formula, space group, system, measured, method, result
V4Rh, I4/m, -, -, PBEsol, lowest optical phonon at the zone centre (negative if imaginary) 178.7 cm⁻¹
Ca3PF3, P21/m, -, -, r²SCAN, lowest optical phonon at the zone centre (negative if imaginary) -103.4 cm⁻¹
rhombohedral Sc2 Zn2 Zr3, R3m, -, -, PBEsol, lowest optical phonon at the zone centre (negative if imaginary) 76.09 cm⁻¹
Ta2AlC MAX phase, -, -, -, r²SCAN, lowest optical phonon at the zone centre (negative if imaginary) 65.50 cm⁻¹
2H delafossite YCuO2, -, -1.6% uniaxial deformation along [0001], -, r²SCAN, lowest optical phonon at the zone centre (negative if imaginary) 31.62 cm⁻¹; mean electronic relative permittivity 4.664; long-wavelength refractive index (mean over directions) 2.160; birefringence (extraordinary less ordinary index) -0.169
delta′-niobium mononitride, -, -, "NbN (fcc, Fm-3m): resistivity = 78 μΩ cm; NbN (phase not stated): resistivity = 58 μΩ cm, electron–phonon coupling constant = 0.95 (femtosecond pump-probe reflectivity)", r²SCAN, lowest optical phonon at the zone centre (negative if imaginary) 176.9 cm⁻¹; resistivity from phonons at 300 K (in the basal plane) 19.58 μΩ cm; resistivity from phonons at 300 K (along c) 15.41 μΩ cm; electron-phonon coupling constant λ 0.183; electrons' mean free path at 300 K 15.50 nm
ramsdellite titania, -, pressure: 10 GPa, -, PBEsol, lowest optical phonon at the zone centre (negative if imaginary) 100.8 cm⁻¹
CdHgO2, R-3m, -, -, r²SCAN, lowest optical phonon at the zone centre (negative if imaginary) 85.05 cm⁻¹
SeOF2, P1, at 3 GPa, -, rVV10, lowest optical phonon at the zone centre (negative if imaginary) 137.6 cm⁻¹
CdSn2Se2Te, P3m1, -, -, r²SCAN, lowest optical phonon at the zone centre (negative if imaginary) 34.50 cm⁻¹
orthorhombic Mo1 P4 Ta1 Ti2, Pmm2, -, -, PET-OMat-S (machine-learned potential), lowest optical phonon at the zone centre (negative if imaginary) 81.20 cm⁻¹
BaSrGa2Ge2, P4mm, -, -, SevenNet-0 (machine-learned potential), lowest optical phonon at the zone centre (negative if imaginary) 21.55 cm⁻¹
rhombohedral As2 Cs3 Li3, R-3m, -, -, LDA, lowest optical phonon at the zone centre (negative if imaginary) 37.16 cm⁻¹; mean electronic relative permittivity 6.476; long-wavelength refractive index (mean over directions) 2.545
Rb3TaSe2Po2, Fmm2, -, -, PBEsol, lowest optical phonon at the zone centre (negative if imaginary) 32.67 cm⁻¹; mean electronic relative permittivity 4.865; long-wavelength refractive index (mean over directions) 2.206
tetragonal Eu1 In1 Zn3, I4mm, -, -, r²SCAN, lowest optical phonon at the zone centre (negative if imaginary) 38.09 cm⁻¹
wurtzite gallium(III) nitride, P63mc, "(10-10) biaxial strain, ε = +2%", "unstrained GaN (hexagonal, P63mc): electronic permittivity = 5.35 (298 K); unstrained GaN (wurtzite, P63mc): refractive index = 2.3 (infrared)", PBEsol, lowest optical phonon at the zone centre (negative if imaginary) 135.4 cm⁻¹; mean electronic relative permittivity 6.065; long-wavelength refractive index (mean over directions) 2.463
orthorhombic Ba1 Ca1 F4, Cmcm, -, -, PBEsol, lowest optical phonon at the zone centre (negative if imaginary) -90.12 cm⁻¹; mean electronic relative permittivity 2.229; long-wavelength refractive index (mean over directions) 1.493
orthorhombic Ag2 Mo1, Cmcm, -, -, PET-OMat-S (machine-learned potential), lowest optical phonon at the zone centre (negative if imaginary) -89.53 cm⁻¹
orthorhombic Mo1 Si8 Ti1 W2, Cmmm, -, -, PBEsol, lowest optical phonon at the zone centre (negative if imaginary) 153.5 cm⁻¹; electron-phonon coupling constant λ 0.190; electrons' mean free path at 300 K 12.65 nm
AgInAt4, I-4, -, -, r²SCAN, lowest optical phonon at the zone centre (negative if imaginary) 20.95 cm⁻¹; mean electronic relative permittivity 4.970; long-wavelength refractive index (mean over directions) 2.229
orthorhombic Al1 Ga3 P2 Sb2, Cmm2, -, -, PET-OMAD-S (machine-learned potential), lowest optical phonon at the zone centre (negative if imaginary) 62.64 cm⁻¹; mean lattice thermal conductivity at 300 K 18.27 W/(m K); mean lattice thermal conductivity at 300 K with a single isotope of each element 18.66 W/(m K)
trigonal As1 Ga1 In2 N2, P3m1, -, -, r²SCAN, lowest optical phonon at the zone centre (negative if imaginary) 58.92 cm⁻¹
tetragonal Cd1 F4 In2, I4/mmm, -, -, rVV10, lowest optical phonon at the zone centre (negative if imaginary) 56.38 cm⁻¹
LiGaO2, I-42d, -, "LiGaO2 (Pna21): electronic permittivity = 3.027 (along a, ellipsometry), refractive index = 1.7604 (single crystal, at 660 nm, greatest principal value)", PBEsol, lowest optical phonon at the zone centre (negative if imaginary) 204.2 cm⁻¹; mean electronic relative permittivity 3.382; long-wavelength refractive index (mean over directions) 1.839; birefringence (extraordinary less ordinary index) 0.051